Simulation summary

r2SCAN meta-GGA predicts that the (110) surface of DyZn12 [I4/mmm] (ending in half a plane of Zn over 2 Zn and 2 Zn) has a work function φ of 4.29 eV.
rev-vdW-DF2 predicts that trigonal SSe5TiZr2 [P3m1] has an average volume per atom of 23.5 A^3/atom.
DFT (PBEsol) predicts that a (100)-oriented tetragonal AgGa2Pt2 surface [P4/mbm] (d_slab = 11.1 Å) has a D(E) averaged from about 0.2 eV below to about 0.2 eV above EF of 0.293 states/eV per atom.
PET-OMAD-S (machine-learned potential) gives orthorhombic AuCsSe [Cmcm] an E_f of -0.71 eV atom⁻¹.
HSE06 hybrid DFT predicts that SrCo2(PO4)2·2H2O [C2/m] has a largest sphere-integrated Co moment magnitude of 2.65 μ_B.
r2SCAN meta-GGA gives trigonal Al2CuLa3O9 [P-3m1] an Al quadrupolar coupling magnitude of 0.184 MHz and a highest ν_NQR(Al) of 0.055 MHz.
r2SCAN meta-GGA predicts that trigonal Co4In3Pd2Sc3 [P-3m1] has a largest local moment of 1.57 μ_B, a magnetisation μ0M of 0.00 T, an abs((N_↑ − N_↓)/(N_↑ + N_↓)) at EF of 0.00 % and a lowest energy among non-FM spin configurations, referenced to FM of -67 meV per magnetic atom.
r2SCAN meta-GGA predicts that tetragonal CuMnPt6 [P4/mmm] has an average volume per atom of 14.7 A^3/atom.
r2SCAN meta-GGA gives Y3Rh2Cu [P-3m1] a CIELAB lightness L* of 73, a colour parameter a* of 6, a b* of 9 and a C*ab of 11.
r²SCAN with spin–orbit coupling gives trigonal Ag3O [P-31m] (remark: The undoped crystal's own electrons and holes change the coefficient by 10 μV/K or more up to 10²¹ per cm³ at 300 K, up to 10²¹ at 600 K and up to 10²¹ at 900 K, and the second set's often at heavier doping and lower temperature too. Those values, of which some even have their sign reversed, hang on the overlap, and on giving electrons and holes the same relaxation time. r2SCAN can close a real gap. HSE06 gives these bands no gap) a σa/τ (undoped, 300 K) of 53 ×10¹⁸ per Ω m s, a σa/τ (undoped, 600 K) of 56 ×10¹⁸ per Ω m s, a σa/τ (undoped, 900 K) of 61 ×10¹⁸ per Ω m s, a σc/τ (undoped, 300 K) of 87 ×10¹⁸ per Ω m s, a σc/τ (undoped, 600 K) of 90 ×10¹⁸ per Ω m s and a σc/τ (undoped, 900 K) of 96 ×10¹⁸ per Ω m s.
r2SCAN meta-GGA predicts that tetragonal B4Fe4Sc [P4_2/n] has a maximum spin moment within an atomic sphere of 1.61 μ_B and an E(best non-AM order) − E(best AM order) of -78 meV per magnetic atom.
r2SCAN meta-GGA gives orthorhombic Nb7Ta2Ti3 [Immm] an absorptive part of the interband relative permittivity at 3 eV of 17 and an absorptive part of the interband relative permittivity at 5 eV of 16.
r2SCAN meta-GGA gives A-type yttrium(III) oxide an average volume per atom of 13.5 A^3/atom. Experiment gives Y2O3 (Ia-3) a volume of 14.89 Å³/atom (diffraction).
r2SCAN meta-GGA predicts that monoclinic Lu(CH3ON)2(HCO2)3 [C2] has a frequency of the most intense Raman mode of 77 cm⁻¹, a Raman peak area percent (strongest line) of 8, a scattering efficiency of the strongest Raman line of 50 ×10⁻⁹ per cm per sr, a differential Raman cross section per unit volume summed over all lines of 620 ×10⁻⁹ per cm per sr and an isotropic average of the electronic dielectric tensor of 2.59.
r2SCAN meta-GGA gives a (110)-oriented orthorhombic BiHf2LuPt3Sn2 surface [Cmc2_1] a work function φ of 4.41 eV.
r²SCAN+rVV10 with HSE06 band edges predicts that Fm-3m PaAs(100) on P63/mmc InSe(0001) (remark: this method failed a lab check: a barrier's change between two metals on one substrate) has an electron Schottky barrier of 0.04 eV and a hole Schottky barrier of 1.08 eV.